First-principles data

HSE gives CsLuS2 in P63/mmc a calculated electronic band gap of 3.06 eV.
r²SCAN gives YIn in P4/mmm a shear modulus of elasticity of 27 GPa and a tensile modulus of 70 GPa.
PBEsol+DMFT at 600 K, paramagnetic predicts that potassium tetrachlorochromate(II) in P4/mmm (double counting: following, kelvin: 600) has a PM-phase electronic gap within DMFT of 2.1 eV, a largest long-lived local moment along one axis in paramagnetic DMFT of 4.0 μB and a maximum root-mean-square z component of the instantaneous local moment in DMFT of 4.03 μB.
LDA (VWN) predicts that hexagonal lanthanum oxysulfide in P$\bar{3}$m1 has a hole eff. mass (directional harmonic avg.) of 1.514 m_e.
GW (G₀W₀@r²SCAN) predicts that Zn$_4$B$_6$O$_{13}$ in I$\bar{4}$3m has a calculated electronic band gap of 6.60 eV. As measured, it has a band gap of 5.82 eV (powder, absorption spectroscopy).
GGA-PBEsol predicts that MgCd$_2$S$_3$ in I$\bar{4}$m2 has a lowest zone-centre optic mode frequency (negative when imaginary) of 49.11 1/cm, a mean κ$_{lat}$ (T = 300 K) of 9.002 W m-1 K-1, an in-plane (⊥ c) lattice thermal conductivity at 300 K of 10.04 W m-1 K-1 and a directionally averaged lattice thermal conductivity at 300 K without isotope scattering of 9.255 W m-1 K-1.
r²SCAN+U gives MgNi$_2$Co$_2$O$_5$ in R$\bar{3}$m a max. atomic moment of 2.60 μB, a magnetization of 0.00 T and an E(lowest non-FM order) − E(FM) of -71 meV per magnetic atom.
r²SCAN predicts that vacancy-ordered double perovskite cesium hexabromopalladate(IV) has a calculated density of 4.52 g/cm^3, a decomposition energy ΔE$_d$ (compound minus competing phases) of -46 meV per atom and a cohesive energy of the solid of 2.68 eV/atom.
GGA-PBE predicts that InSn in P4/mmm (remark: doubtful: it includes the strain energy of another functional's geometry) has a ΔH$_{mix}$ from the I4/mmm end members In and Sn of 4.491 meV per atom.
r²SCAN predicts that Sr4MnO5 in R-3m has a magnetic moment per atom of 0.00 Bohr magnetons per atom.
r²SCAN+rVV10 with independent particles and HSE06's gap, at 589 nm predicts that Cs₂PdI₄ in P4/mmm has a birefringence at 589 nm (if below the direct band gap) of 0.419 and a refractive index n at 589 nm (below the direct band gap) of 2.04.
r²SCAN+D4 predicts that WSb$_2$O$_6$ in P2$_1$/c has a magnetic moment per atom of 0.00 Bohr magnetons per atom.
PBEsol+DMFT at 600 K with U = 7.2 eV and a fixed double counting, paramagnetic gives CoNi$_5$Ir in Cm (u: 7.2, double counting: fixed, kelvin: 600) a band gap of the paramagnetic state from DMFT of 0.0 eV, a mass renormalisation factor within DMFT of 1.8, a DMFT electronic specific heat coefficient per formula unit of 63.1 mJ/(mol K²), a largest long-lived local moment along one axis in paramagnetic DMFT of 1.0 μB and a maximum root-mean-square z component of the instantaneous local moment in DMFT of 1.67 μB.
r²SCAN predicts that YNiSb$_2$ in P4/nmm has a magnetic moment per atom of 0.00 Bohr magnetons per atom.
revPBE predicts that a (0001) thin film of titanium (approximately 14 Å thick, with Ag on the outermost Ti sites) has a calculated electronic band gap of 0.00 eV.
r²SCAN+rVV10 predicts that indium oxyfluoride in Pmn2$_1$ has a cell volume per atom of 13.5 A^3/atom. As measured, InOF (Fddd) has a volume of 12.48 Å³/atom (diffraction).
r²SCAN gives KTcO$_3$ in Pm$\bar{3}$m a calculated density of 5.23 g/cm^3, a cohesive energy of the solid of 4.93 eV/atom and a D(E$_F$) of 0.283 per eV per atom.
rev-vdW-DF2 gives IrI₃F₂ in P2/m (spin polarization neglected) a cell volume per atom of 25.2 A^3/atom.
r²SCAN gives BaThTe$_2$ in P6$_3$/mmc a magnetic moment per atom of 0.00 Bohr magnetons per atom.
r²SCAN+rVV10 gives BN in P-6m2 (remark: doubtful) a hole eff. mass (directional harmonic avg.) of 0.932 m_e.
GGA-PBEsol gives wurtzite aluminum nitride (+1% strain applied along the [11$\bar{2}$0] axis) a hole eff. mass (directional harmonic avg.) of 0.647 m_e, an E$_{strained}$ − E$_{unstrained}$ of 0.995 meV per atom and a tension-positive uniaxial stress of 3.079 GPa.
r²SCAN gives SrTiSiO$_5$ in C2/c a high-frequency dielectric constant ε$_∞$ of 4.13, a frequency of the lowest-lying optic mode at the zone centre of 20 1/cm, an ω$_{max}$(Γ) with LO–TO splitting of 986 1/cm, a lowest polar phonon frequency of 83 1/cm and a static birefringence of 9.54.
r²SCAN gives CuZr$_3$Te$_6$ in P2$_1$/m a cell volume per atom of 30.4 A^3/atom.
PET-OMat-S (machine-learned potential) gives CoTiAl$_3$ in P3m1 a Hill-averaged shear modulus G$_H$ of 52.84 GPa, a modulus of elasticity (Hill average) of 136.5 GPa, a c$_{11}$ of 172.5 GPa, a c$_{12}$ of 98.08 GPa, a c$_{13}$ of 55.43 GPa and a c$_{33}$ of 219.3 GPa.